First-principles data

The vacancy–Ta complex (VZr–TaZr) in monoclinic ZrO2 was studied in HSE (remark: the host may rearrange around Ta_Zr–v_Zr(0)), where its total magnetisation (charge state 0) equals 1 Bohr magnetons.
Within MACE-MPA-0 (machine-learned potential), CsRbThSnS4 [P2/m, no. 10] is found to have a min. optical phonon freq. at Γ (imag. as negative) of 21.66 cm-1.
A B vacancy (VB) in h-BN [P6_3/mmc, no. 194] was studied in HSE, where its (2−/3−) triple acceptor level above the valence band equals 4.19 eV and its (2−/3−) triple acceptor level below the conduction band equals 1.32 eV.
SrCaZnSb2 [Cmc21] was studied in HSE06 + SOC, where its intrinsic Seebeck coefficient at 600 K with DOS scattering equals 12 μV/K and its intrinsic Seebeck coefficient at 900 K with DOS scattering equals -33 μV/K.
Within DD-RSH-CAM, the H interstitial (H_{i}) in scheelite-type CaMoO4 [I4_1/a, no. 88] is found to have a ZPL for capture of a valence-band hole (initial charge state 0) of 4.50 eV, a relaxation energy E_rel (hole capture, initial charge 0) of 1.21 eV, a ⟨ħω⟩ (h⁺ capture, initial q = 0) of 86 meV, a lower bound on the HR factor for hole capture at charge 0 of 14.1, a classical activation barrier to radiationless hole capture at a centre of charge 0 of 2.22 eV and a luminescence band maximum for radiative capture of a hole by the defect with charge 0 of 3.28 eV.
Zr2CO2 [P-3m1] was studied in r²SCAN, where its crystal density equals 6.26 g cm⁻³ and its atomization energy per atom equals 7.44 eV atom⁻¹.
CaNiScO4 [P2_1/c, no. 14] was studied in HSE, where its computed direct band gap equals 2.83 eV and its crystal density equals 4.41 g cm⁻³.
Within GGA-PBEsol, TiRuIrAl (110) [F-43m, no. 216] (6.4 Å film) is found to have an E_surf of 2.80 J m-2.
Within MACE-MPA-0 (machine-learned potential), a neutral Co vacancy (VCo) in CoNi3Al2 [P4mm, no. 99] (24-atom cell, from the pure elements) is found to have an energy of formation of 0.86 eV.
Within r²SCAN, Sr2Ir2O7 [Fd-3m, no. 227] is found to have a slope of ln(magnetic moment) vs. ln(volume) of 0.95 and a K of 173 GPa.
Within r²SCAN with HSE06 band edges, Al at the Zr position (AlZr) in BaZrO3 [R-3c, no. 167] is found to have a PL band width W(300 K) for electron capture by the 0 state of 0.66 eV.
Within r²SCAN+rVV10, La8AsP3Se4 [R-3m, no. 166] is found to have a nearest-neighbour La–P distance of 2.97 Å, a nearest-neighbour La–As distance of 3.01 Å and a nearest-neighbour La–Se distance of 3.07 Å.
Within r²SCAN+rVV10, AlN [F-43m] is found to have an average volume per atom of 10.4 A^3/atom. Measurements on AlN (P63mc) find a volume of 10.43 Å³/atom (diffraction).
Sm2Mn3Sb4S12 [C2/m] was studied in AM05 (remark: in its own antiferromagnetic order; 4f moments left out), where its net spin moment equals 0.00 μ_B/atom.
Within r²SCAN, Bi3O2(PO4)2 [P-1, no. 2] is found to have a nearest-neighbour P–O distance of 1.53 Å and a nearest-neighbour Bi–O distance of 2.08 Å.
Within TASK, Mo substituting for Te (site 2 of 5) in Ga7Te10 [R32] (1 in 20) is found to have a net spin magnetic moment per cell of 4 Bohr magnetons and a maximum site-projected spin moment of 3.433 Bohr magnetons.
ordered Mg0.8Zn0.2In [P-1, no. 2] was studied in r²SCAN, where its interband ε2 at 0.5 eV equals 154, its interband ε2 at 0.75 eV equals 78, its interband ε2 at 1 eV equals 54, its interband ε2 at 1.25 eV equals 50, its interband ε2 at 1.5 eV equals 40 and its interband ε2 at 2 eV equals 20.
CrTi2Se4 [C2/m] was studied in r²SCAN (remark: metallic, and in good metals electrons carry most of the heat), where its bulk/shear modulus ratio equals 1.61, its longitudinal wave speed cL equals 4.73 km/s, its shear sound velocity equals 2.76 km/s, its Debye sound velocity vD equals 3.06 km/s, its ΘD equals 334 K and its glass limit of κ_lat equals 0.77 W/m-K.
Within r²SCAN, Ti3Au4Al [I4/mmm, no. 139] is found to have a net spin moment of 0.28 μ_B/atom.
L12 FePt3 was studied in GGA-PBEsol (remark: not the ground state), where its net spin moment equals 1.07 μ_B/atom. Experimentally, FePt3 (disordered, Fm-3m) has a saturation moment per atom of 1 μB (disordered by plastic deformation, 24.9 at.% Fe).
Within HSE, Na2AcYS4 [P2/m, no. 10] (at 3 GPa) is found to have a min. optical phonon freq. at Γ (imag. as negative) of 61.41 cm-1.
Li3ZrV2S6 [C2/m, no. 12] was studied in r²SCAN, where its effective mass of electrons equals 24.00 m_0.
Ga4SiO8 (001) [C2/m, no. 12] (22.6 Å film) was studied in HSE, where its VBM depth below vacuum equals 7.71 eV.
The Si–Si complex (SiHf–SiHf) in HfSiO4 [I4_1/amd, no. 141] was studied in r²SCAN, where its binding energy of the complex for Si_{Hf}• + Si_{Hf}• → (Si_{Hf}-Si_{Hf})•• (> 0 is attractive) equals 1.08 eV, its binding energy of the complex for Si_{Hf}× + Si_{Hf}• → (Si_{Hf}-Si_{Hf})• (> 0 is attractive) equals 1.09 eV, its binding energy of the complex for Si_{Hf}× + Si_{Hf}× → (Si_{Hf}-Si_{Hf})× (> 0 is attractive) equals 0.92 eV and its binding energy of the complex for Si_{Hf}′ + Si_{Hf}′ → (Si_{Hf}-Si_{Hf})′′ (> 0 is attractive) equals 3.01 eV.